First-principles data

When TlAuUNTe (P4/nmm) is calculated with r2SCAN, the energy of formation is -0.93 eV per atom.
We ran r2SCAN on Ruddlesden-Popper CdCs2Cl4 and found that its energy of formation is -1.93 eV per atom. In the lab, it shows a formation enthalpy of -1326 kJ/mol, or -1.963 eV/atom (powder, 298.1 K, solution calorimetry).
When SnNiY (#62) is calculated with PBE, the energy of formation is -0.69 eV per atom.
When FeLiAs (#189) is calculated with PBE, the energy of formation is -0.34 eV per atom.